Mg₂CuGa₆ [C2/m]
functional: r2SCAN meta-GGA
principal EFG component Vzz at the Mg site: 0.82 ×10²¹ V/m²
(Vxx − Vyy)/Vzz at the Mg site: 0.22
Mg quadrupolar coupling constant CQ (absolute value): 3.94 MHz
highest ν_NQR(Mg): 1.17 MHz
principal EFG component Vzz at the Cu site: -0.91 ×10²¹ V/m²
(Vxx − Vyy)/Vzz at the Cu site: 0.04

BaMgAu [P4/nmm]
functional: r2SCAN meta-GGA
lattice parameter along the a axis: 4.456 Å
c-axis lattice parameter: 9.251 Å
ρ_calc: 6.485 g/cm3
⟨dNN⟩: 3.004 Å

KSbOSe [Cc]
functional: r2SCAN+rVV10
average atomic basin volume of potassium from Bader analysis: 21.4 Å^3
average atomic basin volume of antimony from Bader analysis: 25.3 Å^3
average atomic basin volume of oxygen from Bader analysis: 17.1 Å^3
average atomic basin volume of selenium from Bader analysis: 39.7 Å^3

Zr2PtAuAl2 [P-6m2]
functional: r2SCAN meta-GGA
unscreened plasma energy of the conduction electrons: 4.15 eV
minimum unscreened plasma energy over polarizations: 3.63 eV
energy of the lowest-lying plasmon: 15.05 eV
solar absorptance αs (opaque): 46 %
light transmittance τv of a 10 nm layer: 22 %
hyperbolic bandwidth: 0.00 eV

YCo₂Si₂ [I4/mmm]
functional: RPA@r2SCAN
formation energy from the elements: -0.75 eV/atom

thorium oxide selenide (ThOSe) [P4/nmm], r²SCAN-relaxed geometry
functional: LC-ωPBE
computed E_gap: 6.10 eV
measured: band gap = 1.65 eV (single crystal, single-crystal optical absorption)

WGe₂ on top of GaN(10-10)
functional: r2SCAN meta-GGA
interface energy: 1.94 J/m2

MgZn₃S₄ [I-42m]
functional: GW (G₀W₀@r2SCAN)
computed smallest direct gap: 4.10 eV
QP renormalization factor Z_VBM: 0.78
CBM quasiparticle weight Z: 0.82
bandgap calculated with spin–orbit coupling (SOC): 4.08 eV
computed spin-orbit-corrected direct band-gap energy: 4.08 eV
measured: Zn0.75Mg0.25S (alloy, P63mc): band gap = 3.95 eV (film, 300 K, optical transmission)

Y₃Zn₈ [Immm]
functional: r2SCAN meta-GGA
450 nm reflectance: 36 %
550 nm reflectance: 50 %
633 nm reflectance: 65 %
650 nm reflectance: 67 %

Sr₂PtZn₃ [Fmmm]
functional: r2SCAN meta-GGA
net magnetization: 0.00 μ_B/atom

Na3Ce2YS6 [C2/m]
functional: HSE06 hybrid DFT
computed E_gap: 2.89 eV

BaCaZn10 [Pmmm]
functional: r2SCAN meta-GGA
Ca quadrupolar coupling constant CQ (absolute value): 0.654 MHz
highest ν_NQR(Ca): 0.127 MHz

MgC₁₂, isolated sheet
functional: DFT (PBEsol)
vacuum work function: 3.44 eV

Y₄ZnN₂S [P-6m2]
functional: r2SCAN meta-GGA
real part of the dielectric function at 633 nm: 0.56
ε2 at 633 nm: 6.2

BeZnSi₂As₄ [I-4], n-type carriers
functional: r2SCAN+SOC
Seebeck coefficient at 600 K and a carrier concentration of 1e+18 cm⁻³: -598 μV/K
Seebeck coefficient at 600 K and a carrier concentration of 1e+19 cm⁻³: -401 μV/K
Seebeck coefficient at 600 K and a carrier concentration of 1e+20 cm⁻³: -213 μV/K
Seebeck coefficient at 600 K and a carrier concentration of 1e+21 cm⁻³: -79 μV/K

SrCaLa₂Ir [P4/mmm]
functional: r2SCAN meta-GGA
Ca quadrupolar coupling constant CQ (absolute value): 6.21 MHz
highest ν_NQR(Ca): 1.33 MHz

SrMgZn₂Ga₂ [P-3m1]
functional: optB88-vdW
N(E) within ~0.2 eV of EF: 0.390 states/eV per atom

YHf3 [P63/mmc]
functional: r2SCAN meta-GGA
CIE 1976 lightness: 79
a*: 1
b* (CIELAB color): 1
colour coordinate C* (CIELAB): 2

Hf3TiSi4 [Pm], (100) surface, ending in HfSi over HfSi and TiSi and, on the other side, ending in Hf over Si
functional: r2SCAN meta-GGA
surface energy averaged over both terminations: 2.00 J/m2
tensile surface stress averaged over both faces and all in-plane directions: 1.3 N/m

Si₅₅N₂₂O₆H₁₇ glass (2.617 g/cm3)
functional: r2SCAN+rVV10
remark: a learned potential made the glass
E: 143.905 GPa
average bond length d_avg: 1.992 Å
formation energy: -0.506 eV/atom
pressure P: 5.570 GPa

Pd₆Zn [R-3m]
functional: r2SCAN meta-GGA
plasma frequency: 4.47 eV
root mean square (RMS) electron velocity on the Fermi surface: 2.97 ×10⁵ m/s
product of electrical resistivity ρ and carrier mean free path λ: 9.18 ×10⁻¹⁶ Ω m²
lowest Drude plasma frequency: 4.35 eV
maximum Drude plasma frequency: 4.70 eV
product of bulk resistivity and mean free path (ρ0λ) along the optimal axis: 9.10 ×10⁻¹⁶ Ω m²

ZrTi₂C [P3m1]
functional: r2SCAN meta-GGA
formation energy from the elements: -0.53 eV/atom

normal spinel Zn2SnO4 [Fd-3m], on the lattice of Zn2PbO4
functional: AM05
lowest zone-center optical phonon frequency (negative if imaginary): 84.31 1/cm

Ni₃Zn₃Ge [R-3m]
functional: rev-vdW-DF2
mean atomic volume: 13.3 Å3/atom

BiTeS [C2/m]
functional: HSE06+SOC
thermoelectric power of the undoped crystal at 300 K: -55 μV/K
thermoelectric power of the undoped crystal at 600 K: -121 μV/K
thermoelectric power of the undoped crystal at 900 K: -141 μV/K

Ca₆PbO₈ [Fm-3m]
functional: HSE06 hybrid DFT
computed E_gap: 3.35 eV

YZnGa [P6₃/mmc]
functional: r2SCAN meta-GGA
average atomic basin volume of yttrium from Bader analysis: 16.4 Å^3
average atomic basin volume of zinc from Bader analysis: 19.7 Å^3
average atomic basin volume of gallium from Bader analysis: 24.2 Å^3

Na2CrF4 [P21/c]
functional: r2SCAN+U
first-neighbor distance r(Cr–F): 1.98 Å
first-neighbor distance r(Na–F): 2.27 Å

vertical ZrNBr/PtTeS heterostructure of monolayers
functional: r2SCAN+rVV10 with HSE06 band edges
remark: this method failed a lab check: barrier for holes
valence band offset (PtTeS relative to ZrNBr): 0.516 eV

Hg₂PtCu₃ [P-3m1]
functional: PET-OMat-S (machine-learned potential)
mean atomic volume: 15.6 Å3/atom

Ba₂EuTaO₆ [R-3]
functional: r2SCAN meta-GGA
Nv at 300 K: 1.6e+20 per cm³
valence-band separation Ev1 − Ev2 within the VBM spin channel: 0.00 eV
absolute VBM↑–VBM↓ separation: 0.73 eV

Y₅Ru₄Rh [P4/mmm]
functional: r2SCAN meta-GGA
plasma frequency: 5.68 eV
root mean square (RMS) electron velocity on the Fermi surface: 6.87 ×10⁵ m/s
product of electrical resistivity ρ and carrier mean free path λ: 11.0 ×10⁻¹⁶ Ω m²
lowest Drude plasma frequency: 5.11 eV
maximum Drude plasma frequency: 5.95 eV
product of bulk resistivity and mean free path (ρ0λ) along the optimal axis: 9.75 ×10⁻¹⁶ Ω m²